Within r2SCAN+U, LiUSiO5 (C2/c) is found to have a magnetic moment of 0.0 μB per atom.
the Mg2NF (001) (I41/amd)/NdN (100) (Fm-3m) heterojunction was studied in r2SCAN+rVV10 with HSE06 band edges (remark: 4f levels left out), where its VBM of Mg2NF relative to NdN equals -1.20 eV and its CBM of Mg2NF relative to NdN equals 1.98 eV.
Ba5Y8Mn4O21 (I4/m) (at 600 K) was studied in r2SCAN+U, where its cubic anharmonic force as a percentage of the harmonic force at classical thermal displacements equals 20, its % of heat-carrying phonon scattering from 4ph processes equals 12 and its 100 × κC/(κP + κC) equals 45.
Within r2SCAN+U, trigonal FeAlIrO6 (P-31c) is found to have a magnetic moment of 0.2 μB per atom.
Within SOGGA, a (100) slab of tetragonal HfPtPdCu (I-4m2) (5.9 Å thin film) (remark: doubtful: it includes the strain energy of another functional's geometry) is found to have a surface energy σ of 2.5 J m⁻².
Within r2SCAN+rVV10, tetragonal SrAgSb2 (P4/nmm) is found to have an ε2^inter(0.5 eV) of 80, an ε2^inter(0.75 eV) of 32, an ε2^inter(1 eV) of 14, an ε2^inter(1.25 eV) of 7.1, an ε2^inter(1.5 eV) of 4.3 and an ε2^inter(2 eV) of 2.4.
Positive charge carriers (holes) in orthorhombic ZnBeS2 (Pmn21) was studied in HSE06 + spin-orbit coupling, where its maximum power factor per unit relaxation time (PF/τ) for Seebeck magnitudes ≥ 100 μV/K at 600 K equals 19 ×10¹⁰ W/(m K² s).
A (110) slab of tetragonal Sr12Ga4Al10O32Te (I-4) was studied in r2SCAN meta-GGA (remark: may be polar), where its surface energy σ equals 1.1 J m⁻².
Within r2SCAN+rVV10, the HfSi (110) (Pnma)/Ag2ZnSnS4 (001) (I-42m) interface (remark: this method failed a lab check: work of separation) is found to have a W_sep of 1.51 J m⁻².
A (11-20) slab of rhombohedral Pd2NiAu (R-3m) (4.1 Å thin film) was studied in AM05, where its vacuum work function equals 4.6 eV.
A (001) slab of orthorhombic In2SiF6 (Fmmm) (terminated by In over 2 F) was studied in r2SCAN+rVV10, where its energy per unit area to cleave the crystal equals 15.4 meV/Å² and its direction-averaged surface stress (tensile positive) equals 0.0 N/m.
orthorhombic Sr2BN2Cl (Pnma) was studied in r2SCAN meta-GGA, where its vibrational free energy at 50 K equals 67 meV/atom, its vibrational free energy at 100 K equals 64 meV/atom, its vibrational free energy at 200 K equals 49 meV/atom, its vibrational free energy at 298 K equals 27 meV/atom, its vibrational free energy at 600 K equals -81 meV/atom and its vibrational free energy at 1000 K equals -277 meV/atom.
rhombohedral CuInSeS (R3m) was studied in r2SCAN meta-GGA, where its Bader partial charge averaged over Cu sites equals 0.44 e, its Bader partial charge averaged over In sites equals 1.18 e, its Bader partial charge averaged over Se sites equals -0.71 e and its Bader partial charge averaged over S sites equals -0.91 e.
orthorhombic Y4GeO8 (Pnma) was studied in r2SCAN + spin-orbit coupling, where its r2SCAN band gap with spin-orbit coupling equals 4.00 eV.
Within r2SCAN+rVV10, a stack of two NbOBr2 monolayers is found to have a work of separation W_sep of 0.229 J m⁻², a tangential interface stiffness (Kt) of 19.8 GPa/nm and a spacing between the closest atomic planes of the two layers of 2.558 angstrom.
Within r2SCAN+rVV10, monoclinic Y6Sb2AsSe3 (C2/m) is found to have a bare Drude plasma energy of 3.68 eV, a smallest principal Drude plasma energy ħω_p of 3.33 eV, a lowest plasmon energy ħω_pl of 1.52 eV, a width of the transparent window on the high-energy side of the plasmon of 0.00 eV, a solar absorptivity of the opaque material of 57 % and a VLT (10 nm film) of 60 %.
Within r2SCAN meta-GGA, trigonal MgSnTeO6 (P-31c) is found to have a formation energy per atom of -1.8 eV/atom.
Within revTPSS, tetragonal ErPO4 (erbium phosphate) (I41/amd) (remark: without LO-TO splitting) is found to have a top zone-centre optical mode of 1042 cm-1. Experimentally, ErPO4 (I41/amd) has a highest zone-centre phonon of 1060 cm⁻¹ (single crystal, 295 K, polarised Raman scattering).
Within r2SCAN meta-GGA, orthorhombic Ti2Rh3Ir3 (Pmmm) is found to have a Ti 3d projected DOS at the Fermi level (states/eV per Ti atom) of 0.52, a Rh 4d projected DOS at the Fermi level (states/eV per Rh atom) of 0.57 and an Ir 5d projected DOS at the Fermi level (states/eV per Ir atom) of 0.66.
Within r2SCAN meta-GGA, ScGa3O3 (C2/m) is found to have a formation energy per atom of -2.1 eV/atom.
tetragonal Hf4GaSb (P4/mcc) was studied in r2SCAN meta-GGA, where its EFG tensor eigenvalue Vzz for Hf equals 9.03 ×10²¹ V/m², its electric field gradient asymmetry η at the hafnium nucleus equals 0.07, its magnitude of the Hf quadrupole coupling constant equals 736 MHz, its highest zero-field quadrupole resonance frequency of the Hf nuclei equals 158 MHz, its EFG tensor eigenvalue Vzz for Ga equals 7.36 ×10²¹ V/m² and its electric field gradient asymmetry η at the gallium nucleus equals 0.00.
Within r2SCAN meta-GGA, CrNi5Pd2 (I4/mmm) is found to have a real part ε1 of the complex permittivity for 633 nm light of -16 and an optical dielectric constant (imaginary part, 633 nm) of 26.
Within r2SCAN meta-GGA, Ce4OS4Cl2 (Cmc21) (remark: One compound that might be among its lowest competing phases, Ce10OS14 (from the Materials Project, space group I4_1/acd, with 100 atoms in its primitive cell), went uncalculated, so the energy above the hull may be too low) is found to have a distance to the convex hull of 20 meV/atom.
tetragonal TlCu2S2 (I4/mmm) was studied in r2SCAN meta-GGA, where its bare Drude plasma energy equals 2.89 eV, its smallest principal Drude plasma energy ħω_p equals 1.83 eV, its lowest plasmon energy ħω_pl equals 1.30 eV, its width of the transparent window on the high-energy side of the plasmon equals 0.59 eV, its solar absorptivity of the opaque material equals 65 % and its VLT (10 nm film) equals 52 %.
Within HSE12s, the (100) surface of MgZrRh (P4/nmm) (9.7 Å film) (remark: doubtful: it includes the strain energy of another functional's geometry) is found to have a surface energy σ of 1.8 J m⁻².
Electron carriers in hexagonal YbCuBi (P63mc) was studied in r2SCAN + spin-orbit coupling (remark: The undoped crystal's own electrons and holes change the coefficient by 10 μV/K or more up to 10²¹ per cm³ at 300 K, up to 10²¹ at 600 K and up to 10²¹ at 900 K, and the second set's often at heavier doping and lower temperature too. Those values hang on the overlap, and on giving electrons and holes the same relaxation time. r2SCAN can close a real gap. HSE06 gives these bands no gap), where its S (600 K, doping 1e+18 cm⁻³) equals -70 μV/K, its S (600 K, doping 1e+19 cm⁻³) equals -70 μV/K, its S (600 K, doping 1e+20 cm⁻³) equals -69 μV/K and its S (600 K, doping 1e+21 cm⁻³) equals -60 μV/K.
Within r2SCAN+rVV10, rhombohedral TcCl3 (technetium trichloride) (R-3m) is found to have an EFG tensor eigenvalue Vzz for Tc of 7.18 ×10²¹ V/m², an electric field gradient asymmetry η at the technetium nucleus of 0.76, a magnitude of the Tc quadrupole coupling constant of 22.4 MHz and a highest zero-field quadrupole resonance frequency of the Tc nuclei of 3.55 MHz.
Within r2SCAN meta-GGA, orthorhombic ZrAsS (Immm) is found to have a C11 of 175 GPa, a C12 of 39.6 GPa, a C13 of 67.9 GPa, a C22 of 299 GPa, a C23 of 52.6 GPa and a C33 of 187 GPa.
monoclinic RhPt4In (C2/m) was studied in r2SCAN meta-GGA, where its C11 equals 331 GPa, its C12 equals 208 GPa, its C13 equals 168 GPa, its C22 equals 309 GPa, its C23 equals 187 GPa and its C33 equals 336 GPa.
tetragonal BaSr2Ti2O7 (I4/mmm) was studied in r2SCAN meta-GGA, where its CBM effective mass equals 0.70 m_0.
Within r2SCAN meta-GGA, a (0001) slab of rhombohedral ZnB9N (R-3m) (terminated by Zn over 3 B, from the bulk band edges) is found to have a surface electron affinity χ of 4.3 eV.
Within r2SCAN meta-GGA, orthorhombic BaAu2In (Pnma) is found to have an EFG tensor eigenvalue Vzz for Ba of 2.91 ×10²¹ V/m², an electric field gradient asymmetry η at the barium nucleus of 0.63, a magnitude of the Ba quadrupole coupling constant of 16.6 MHz, a highest zero-field quadrupole resonance frequency of the Ba nuclei of 8.85 MHz, an EFG tensor eigenvalue Vzz for In of 9.53 ×10²¹ V/m² and an electric field gradient asymmetry η at the indium nucleus of 0.02.